Simulation summary

Calculations on Ho8CoIn3 in P63mc, hexagonal with r²SCAN yield a bulk modulus K of 57 GPa.
Calculations on Ba4Ru3O10 in Cmce, orthorhombic with r²SCAN yield a bulk modulus K of 109 GPa. Experiment gives it a bulk modulus of 113.3 GPa (X-ray diffraction to 5.4 GPa).
Calculations on chalcopyrite CuAlS2 (on the r2SCAN structure) with AFQMC, under hydrostatic pressure (remark: in a supercell of 8 atoms, carried to the infinite crystal by the RPA) yield a bulk modulus K of 87 GPa. Measurements on it find a bulk modulus of 94 GPa (chalcopyrite).
Calculations on Rh3Cu in P4/mmm, tetragonal with MACE-MPA-0 (machine-learned potential) yield a bulk modulus K of 216 GPa.
Calculations on La5Th8PuAm in P3m1 with r²SCAN yield a bulk modulus K of 36 GPa.
Calculations on Sr2Ag2Al in Immm with HSE yield a bulk modulus K of 37 GPa.
With r2SCAN+rVV10, we obtain for Sr2CaIn2As4 in C2/m, monoclinic a bulk modulus K of 46 GPa.
With r²SCAN, we obtain for Gd2Ir3Al9 in Cmcm, orthorhombic a bulk modulus K of 139 GPa.
With vdW-DF-cx, we obtain for KCl2 in C2/m, monoclinic a bulk modulus K of 13 GPa.
Calculations on SrNiBr6 in R-3m, rhombohedral with PET-MAD-S 1.6 (machine-learned potential) yield a bulk modulus K of 17 GPa.
With r²SCAN, we obtain for ZrTaAl2 in Pnma, orthorhombic a bulk modulus K of 129 GPa.
With GFN1-xTB (tight binding), we obtain for Al6P5Sb in P3m1, trigonal a bulk modulus K of 71 GPa.